Simulation summary

1. FeSi-type ruthenium monosilicide: r2SCAN, harmonic lowest optical phonon at Γ (negative if imaginary) by r2SCAN 166 cm⁻¹, highest phonon at Γ without the LO shift by r2SCAN 446 cm⁻¹, lowest phonon among the waves that double the cell (negative if imaginary) by r2SCAN 119 cm⁻¹, most imaginary phonon (negative, or 0 if there is none) by r2SCAN 0 cm⁻¹, top of the phonon spectrum by r2SCAN 480 cm⁻¹, mean phonon frequency by r2SCAN 271 cm⁻¹
2. inverse spinel Zn2SnO4 (Imma): r2SCAN, harmonic lowest optical phonon at Γ (negative if imaginary) by r2SCAN 77 cm⁻¹, highest phonon at Γ without the LO shift by r2SCAN 648 cm⁻¹, lowest phonon among the waves that double the cell (negative if imaginary) by r2SCAN 68 cm⁻¹, most imaginary phonon (negative, or 0 if there is none) by r2SCAN 0 cm⁻¹, top of the phonon spectrum by r2SCAN 667 cm⁻¹, mean phonon frequency by r2SCAN 337 cm⁻¹ [measured: Zn2SnO4 (inverse spinel, Fd-3m): highest zone-centre phonon 667 cm⁻¹ (ceramic, 300 K, Raman spectroscopy)]